h-BN (P63/mmc): theory against experiment

### Thermal expansion at 300 K
| source | value | notes |
|---|---|---|
| r²SCAN+rVV10 | 9.3 10⁻⁶/K | calculated |
| expt. | 0.59 10⁻⁶/K | hexagonal, ceramic, 297 to 623 K, hot-pressed, 97% BN, perpendicular to molding pressure |

### Lattice constant c
| source | value | notes |
|---|---|---|
| rev-vdW-DF2 | 6.568 Å | calculated |
| r²SCAN+rVV10 | 6.526 Å | calculated |
| rVV10 | 6.655 Å | calculated |
| expt. | 6.661 Å | hexagonal (h-BN) |
| expt. | 6.69 Å | hexagonal, 293 K |

### Heat capacity at 300 K
| source | value | notes |
|---|---|---|
| r²SCAN+rVV10 | 19.8 J/(K mol BN) | calculated |
| expt. | 19.7 J/(mol K) | heat capacity, 298.15 K, evaluated compilation |
| expt. | 19.4 J/(mol K) | heat capacity, hexagonal, ceramic, 298 K |

### Band gap
| source | value | notes |
|---|---|---|
| B3LYP | 5.19 eV | calculated |
| evGW0@r²SCAN | 6.16 eV | calculated |
| r2SCAN meta-GGA | 4.15 eV | calculated |
| GW (G0W0 from LDA) | 4.94 eV | calculated |
| DFT (PBEsol) | 3.44 eV | calculated |
| r²SCAN+rVV10 | 4.72 eV | calculated |
| GW (G0W0 from r²SCAN) | 6.05 eV | calculated |
| DFT (PBE) | 3.51 eV | calculated |
| DFT-LDA | 3.38 eV | calculated |
| GW (G0W0 from HSE06) | 6.42 eV | calculated |
| GW (G0W0 from PBEsol) | 5.09 eV | calculated |
| mBJ | 5.32 eV | calculated |
| HSE06@PBE | 4.81 eV | calculated |
| GW (G0W0 from PBE) | 5.08 eV | calculated |
| expt. | 6.5 eV | hexagonal, approximate value |
| expt. | 5.97 eV | hexagonal, single crystal |
| expt. | 5.8 eV | hexagonal (h-BN), reflection |
| expt. | 6.4 eV | hexagonal, approximate |